Simulation summary

Task: estimate the HSEsol result for tetragonal CuFeS2 [I-42d].
Answer: theoretical band gap 1.51 eV
When it is measured, the band gap is 0.53 eV.